compound; symmetry; method; remark; bulk over shear modulus; longitudinal sound speed [km/s]; transverse sound speed [km/s]; mean sound speed [km/s]; Debye temperature [K]; minimum lattice thermal conductivity [W/(m K)]; experiment
CaLa₂Ni₄Al₂; C2/m; r2SCAN meta-GGA; metallic, and in good metals electrons carry most of the heat; 3.22; 4.36; 2.04; 2.30; 254; 0.65; -
SmMgPt; P-62m; r2SCAN meta-GGA; metallic, and in good metals electrons carry most of the heat; 3.77; 3.55; 1.57; 1.77; 188; 0.47; -
IrIn₃; Pnma; r2SCAN meta-GGA; metallic, and in good metals electrons carry most of the heat; 2.68; 3.88; 1.94; 2.17; 235; 0.57; -
Mg₈Ir₂Ga; C2/m; r2SCAN meta-GGA; metallic, and in good metals electrons carry most of the heat; 2.34; 4.35; 2.27; 2.54; 287; 0.71; -
Rb₂CuCl₄ (rubidium tetrachlorocuprate(II)); Cmce; r2SCAN+rVV10; -; 2.34; 3.21; 1.68; 1.88; 185; 0.40; -
Ti3Co4Zn; R-3m; r2SCAN meta-GGA; metallic, and in good metals electrons carry most of the heat; 1.80; 6.32; 3.57; 3.97; 507; 1.4; -
LaScNiP₂; P6₃mc; r2SCAN meta-GGA; -; 1.59; 6.20; 3.63; 4.03; 449; 1.1; -
Ca₈Bi₅P; I-4; r2SCAN+rVV10; metallic, and in good metals electrons carry most of the heat; 2.32; 3.38; 1.77; 1.98; 189; 0.40; -
Cs2NaBiCl6; Fm-3m; r2SCAN+rVV10; -; 1.82; 3.29; 1.85; 2.06; 195; 0.39; -
CsCu3S2; P-3m1; r2SCAN+rVV10; -; 2.04; 2.93; 1.60; 1.78; 178; 0.39; -
LaRhSbO; P4/nmm; r2SCAN meta-GGA; metallic, and in good metals electrons carry most of the heat; 2.16; 4.24; 2.27; 2.53; 277; 0.66; -
MgNb₂Rh₃; P4/mmm; r2SCAN meta-GGA; metallic, and in good metals electrons carry most of the heat; 2.79; 5.25; 2.59; 2.90; 347; 0.94; -
Ta₄Nb₄Mo₃; C2/m; r2SCAN meta-GGA; metallic, and in good metals electrons carry most of the heat; 3.93; 4.79; 2.09; 2.36; 271; 0.75; -
ZrVO4; C2/m; r2SCAN+U; -; 2.96; 6.94; 3.35; 3.76; 475; 1.4; -
Sc₃Ir₂PdAl₃; P-62m; r2SCAN meta-GGA; metallic, and in good metals electrons carry most of the heat; 5.23; 4.76; 1.86; 2.11; 243; 0.71; -
CrNpOS₂; C2/m; r2SCAN meta-GGA; -; 1.76; 5.15; 2.93; 3.26; 380; 0.94; -
ZnSe; R3m; r2SCAN meta-GGA; -; 2.19; 4.45; 2.37; 2.65; 278; 0.64; ZnSe (F-43m): longitudinal speed of sound = 4.37 km/s, transverse speed of sound = 2.46 km/s, Debye temperature = 276 K (calorimetric, T→0 limit from published cryogenic heat capacities)
MgGeO₃ (magnesium metagermanate); P2₁/m; r2SCAN+rVV10; -; 2.19; 5.27; 2.81; 3.14; 409; 1.2; MgGeO3 (ilmenite structure, R-3): longitudinal speed of sound = 7.97 km/s (polycrystal), transverse speed of sound = 4.21 km/s (polycrystal)
Sc4MnAg3; P4/mmm; r2SCAN meta-GGA; metallic, and in good metals electrons carry most of the heat; 2.46; 4.58; 2.35; 2.64; 290; 0.71; -
Mn₂SiSe₄ olivine; -; r2SCAN meta-GGA; -; 2.03; 4.29; 2.34; 2.61; 273; 0.62; -
Sr₂PdIrO₆; C2/m; r2SCAN meta-GGA; -; 3.12; 5.05; 2.39; 2.69; 337; 0.96; -
MgRh₄ZnAl₂; P4/mmm; r2SCAN meta-GGA; metallic, and in good metals electrons carry most of the heat; 1.82; 6.18; 3.48; 3.87; 484; 1.3; -
CaCuGa2Al; I-4m2; r2SCAN meta-GGA; metallic, and in good metals electrons carry most of the heat; 1.90; 5.05; 2.81; 3.13; 353; 0.85; -
YAlSe₃; Pm; r2SCAN+rVV10; -; 1.71; 3.70; 2.12; 2.36; 233; 0.49; -
KZnB₃O₆; P-1; r2SCAN meta-GGA; -; 1.83; 5.32; 2.99; 3.33; 430; 1.2; -
ScAuZn11; C2/m; r2SCAN meta-GGA; metallic, and in good metals electrons carry most of the heat; 2.03; 4.57; 2.49; 2.78; 335; 0.87; -
La₄MgZn₂Ga; R-3m; r2SCAN meta-GGA; metallic, and in good metals electrons carry most of the heat; 2.09; 3.55; 1.92; 2.14; 210; 0.45; -
CrMnAlB₂; Amm2; r2SCAN meta-GGA; metallic, and in good metals electrons carry most of the heat; 1.05; 8.49; 5.49; 6.03; 851; 2.4; -
SrPtZn; Pnma; r2SCAN meta-GGA; metallic, and in good metals electrons carry most of the heat; 2.43; 3.57; 1.84; 2.06; 220; 0.52; -
Fe₁₅O₁₆; P1; r2SCAN+U; -; 2.82; 6.37; 3.13; 3.51; 475; 1.5; -
Ag3Zn2F8; C2/m; r2SCAN meta-GGA; -; 2.70; 2.86; 1.43; 1.60; 196; 0.54; -
Zr3Ni3As4; I-43d; r2SCAN meta-GGA; -; 1.99; 5.68; 3.12; 3.47; 410; 1.0; -